First-principles data

formula  space group  system  functional  remark  result  observed
TlGa19As20  I-4  -  r2SCANh  -  calculated band gap 1.33 eV  -
BaSe3  P-42_1m  uniaxially strained by +2.4% along [100]  PET-MAD-S 1.6 (machine-learned potential)  -  mean lattice thermal conductivity at 300 K 0.821 W/(m K); lattice thermal conductivity across the c axis at 300 K 0.823 W/(m K); lattice thermal conductivity along the c axis at 300 K 0.817 W/(m K); mean lattice thermal conductivity at 300 K with a single isotope of each element 0.823 W/(m K)  unstrained BaSe3 (P-421m): thermal conductivity 1.07 W/(m K) (polycrystal, 295 K, total thermal conductivity of a semiconductor)
LiSr2Pd4As3  P-4m2  -  DFT-r2SCAN  -  unscreened plasma energy of free electrons 3.39 eV; least unscreened plasma energy over polarisations 2.70 eV; lowest plasmon 13.35 eV; plasmonic quality −ε1/ε2 at 633 nm 0.30; sunlight absorbed by an opaque piece 49 %  -
kusachiite (Bi2CuO4)  -  O 1s level, reference: IrO2, in space group 136  DFT-r2SCAN  -  binding energy from the valence band top 528.83 eV; binding energy shift -1.17 eV; initial state part of the shift -1.87 eV; screening part of the shift 0.70 eV  -
Ag3TlTiS4  P-43m  -  DFT-r2SCAN  -  mean electron effective mass 1.28 electron masses  -
C12H24MnN10O8  P-1  -  r2SCAN+rVV10  -  site moments (Mn) 4.21 μB  -
Sr2ZnBiN  P2_1/m  -  r2SCAN+rVV10  -  elastic constant (C11) 92.3 GPa; elastic constant (C12) 27.7 GPa; elastic constant (C13) 27.0 GPa; elastic constant (C22) 117 GPa; elastic constant (C23) 24.5 GPa; elastic constant (C33) 74.0 GPa  -
PbSe(100)/ZnGa2O4(100) interface  -  -  r2SCAN+rVV10 with HSE06 band edges  -  valence offset (film less substrate) 3.70 eV  -
GaN  -  Fe atom occupying a Ga lattice site  r2SCAN with HSE06 band edges  -  zero phonon line (electron capture at charge +1) 2.67 eV; relaxation energy (electron capture at charge +1) 0.41 eV; mean phonon energy (electron capture at charge +1) 76 meV; lower bound on the Huang Rhys factor (electron capture at charge +1) 5.5; classical barrier to nonradiative capture (electron capture at charge +1) 3.07 eV; emission peak if radiative (electron capture at charge +1) 2.25 eV  -
R-3m KPrTe2(10-11) on R-3 MgPdF6(11-20)  -  -  r2SCAN+rVV10  -  work of separation 2.75 J/m²; shortest distance across 2.26 Å; interface dipole -4.66 eV  -
P-6m2 WN(10-12) on P-3m1 CaMg2Sb2(0001)  -  -  r2SCAN+rVV10  this method failed a lab check: work of separation  work of separation 2.06 J/m²  -
Ti8VB18  R-3m  -  DFT-r2SCAN  -  net magnetic moment 0.00 μB per atom  -